Calculated properties

Crystal; Space group; System; Theory; Remark; Result; observed
hexagonal LaGeAl; P6̄m2, #187; -; DFT (LDA); -; "DOS within ~0.2 eV of EF 0.177 states/eV per atom; mean Fermi velocity ⟨vF⟩ 4.164 10⁵ m/s"; -
orthorhombic LiTaO₃; Pnma, #62; -; DFT-PBEsol; -; volume per atom 10.2 A^3/atom; LiTaO3 (R3c): volume = 10.57 Å³/atom (293 K, diffraction)
tetragonal TiMo₅Ir₂; P4̄m2, #115; +4.5% uniaxial strain along [100]; DFT-HSE06; -; calculated energy gap 0.00 eV; -
tetragonal SrYAg₂; P4/mmm, #123; -; HSEsol; doubtful: the average over energy may be far from the value at the Fermi level itself, and can even change the other way; DOS within ~0.2 eV of EF 0.663 states/eV per atom; -
trigonal MoRuIrO₆; P3m1, #156; +1% biaxial strain in the (0001) plane, other dimensions held; mBEEF; -; magnetic moment 0.22 μB/atom; -
rhombohedral Na₃Li₃HgCl₈; R3̄m, #166; -; DFT-r2SCAN; -; "principal EFG component Vzz at the Na site -0.23 ×10²¹ V/m²; EFG asymmetry parameter η at the Na site 0.96; Na quadrupolar coupling magnitude 0.572 MHz; highest nuclear quadrupole resonance frequency of sodium 0.327 MHz"; -
hexagonal YNi₂Al₃; P6/mmm, #191; neutral Y vacancy defect (18-fold site), 36-atom cell; DFT-PBEsol; -; DOS within ~0.4 eV of EF 0.468 states/eV per atom; -
Ba2Pd6AuP; C2/m; -; DFT-HSE06; -; calculated energy gap 0.00 eV; -